1T-hafnium disulfide [P-3m1, No. 164], ultrathin sheet, 3 monolayers
functional: PBE+D3(BJ)
cleavage energy: 0.41 J/m²

TiAl3-type TaNi3
functional: DFT-PBEsol
density of states within about 0.2 eV of the Fermi level: 0.370 states/eV per atom
mean Fermi velocity: 4.415 10⁵ m/s
shear modulus (Hill average): 103.9 GPa
Young's modulus (Hill average): 273.1 GPa
elastic constant C11: 333.2 GPa
elastic constant C12: 218.6 GPa

cubic PtSbTe [P2_13, No. 198]
functional: DFT-r2SCAN
density: 10.25 g/cm³
energy above competing phases: 50 meV/atom
cohesive energy: 3.92 eV/atom
states at Fermi level: 0.41 per eV per atom

wurtzite boron nitride, [1-100], [0001] shear strain component = +1.5%
functional: HSE03
computed smallest direct gap: 9.668 eV
experiment: BN (hexagonal (layered), P63/mmc): smallest direct gap 6.42 eV (film, 300 K, photocurrent excitation spectroscopy)

NaCl-type tin arsenide
functional: DFT-PBEsol
resistivity at 300 K: 7.5 μΩ cm
experiment: resistivity 50 μΩ cm (298 K)

monoclinic LaAcCu2Te4 [C2/m, No. 12]
functional: DFT-PBEsol
net magnetic moment: 0.00 μB per atom

orthorhombic Fe2Co2BeB4 [Immm, No. 71]
functional: DFT-r2SCAN
density: 6.38 g/cm³
cohesive energy: 5.47 eV/atom
states at Fermi level: 0.287 per eV per atom

UMoB4 [Cmmm]
functional: DFT-r2SCAN
shear modulus: 199 GPa
Young's modulus: 463 GPa

tetragonal barium tritelluride [P-42_1m, No. 113], temperature: 300
functional: Boltzmann equation in PET-MAD, on a structure that the potential relaxed and DFT didn't
mean lattice thermal conductivity at 300 K by the Boltzmann equation in a learned potential: 0.54 W/(m K)
lattice thermal conductivity in its best direction at 300 K by the Boltzmann equation in a learned potential: 0.67 W/(m K)
lattice thermal conductivity in its worst direction at 300 K by the Boltzmann equation in a learned potential: 0.47 W/(m K)
ratio of the best direction's lattice thermal conductivity to the worst's at 300 K by the Boltzmann equation in a learned potential: 1.42
mean lattice thermal conductivity with one isotope of each element at 300 K by the Boltzmann equation in a learned potential: 0.54 W/(m K)
mean width of the phonons, as a share of their frequency, at 300 K by the Boltzmann equation in a learned potential: 4.1 %

TaMo2C2 [R-3m]
functional: DFT-r2SCAN
bulk modulus: 300 GPa

rhombohedral ScGaN2 [R-3m, No. 166]
functional: DFT-r2SCAN
remark: doubtful
hole mass (harmonic mean over directions): 0.629 m_e

hexagonal Cs3PtO3I [P6_3/m, No. 176]
functional: DFT-r2SCAN
volume: 31.8 Å³ per atom

cubic Co2FeGa [Fm-3m, No. 225]
functional: DFT-PBEsol
density of states within about 0.2 eV of the Fermi level: 0.292 states/eV per atom
mean Fermi velocity: 5.829 10⁵ m/s
spin polarisation near the Fermi level: 48.55 %
shear modulus (Hill average): 97.54 GPa
Young's modulus (Hill average): 254.3 GPa
elastic constant C11: 285.3 GPa

ScV2B6 [P6/mmm]
functional: DFT-r2SCAN
density: 4.65 g/cm³
cohesive energy: 6.43 eV/atom
states at Fermi level: 0.31 per eV per atom

Na7LiO4 [P-43m]
functional: DFT-HSE06
computed least direct gap: 3.73 eV

orthorhombic dicalcium manganate [Cmce, No. 64]
functional: r2SCAN+U
net magnetic moment: 0.00 μB per atom

CdIn2 [Fm-3m]
functional: DFT (LDA)
lowest optical phonon at the zone centre (negative if imaginary): 93.10 cm⁻¹

cubic NaBaAlF6 [F-43m, No. 216]
functional: DFT-PBE
volume: 15.2 Å³ per atom
experiment: NaBaAlF6 (Pna21): volume 13.93 Å³/atom (diffraction)

tetragonal PbLaO2Cl [I4mm, No. 107]
functional: DFT-r2SCAN
electronic permittivity: 4.33
lowest optical vibration at Γ: 84 cm⁻¹
highest vibration at Γ, with the longitudinal shift: 512 cm⁻¹
mean frequency of the polar vibrations: 124 cm⁻¹

trigonal RuAl2 [P-3m1, No. 164]
functional: SevenNet-0 (machine-learned potential)
lowest optical phonon at the zone centre (negative if imaginary): 126.8 cm⁻¹

monoclinic Ga3AlN4 [Pm, No. 6]
functional: BLYP
computed band gap: 2.55 eV
experiment: Ga3AlN4 (alloy, P63mc): band gap 3.95 eV (film, 106 nm, 300 K, spectroscopic ellipsometry)

monoclinic Ca3Al2As4 [C2/c, No. 15], interstitial H
functional: the study of a defect (r2SCAN, against HSE06's band edges)
formation energy of interstitial H⁺ at the valence-band top: 1.07 eV

Sr2LaOsO6 [P21/c]
functional: DFT-r2SCAN
net magnetic moment: 0.00 μB per atom

tetragonal CaSmCoO4 [I4mm, No. 107]
functional: PBEsol, harmonic
lowest optical phonon at Γ (negative if imaginary) by PBEsol: 114 cm⁻¹
highest phonon at Γ without the LO shift by PBEsol: 692 cm⁻¹
lowest phonon among the waves that double the cell (negative if imaginary) by PBEsol: -53 cm⁻¹
most imaginary phonon (negative, or 0 if there is none) by PBEsol: -53 cm⁻¹
top of the phonon spectrum by PBEsol: 753 cm⁻¹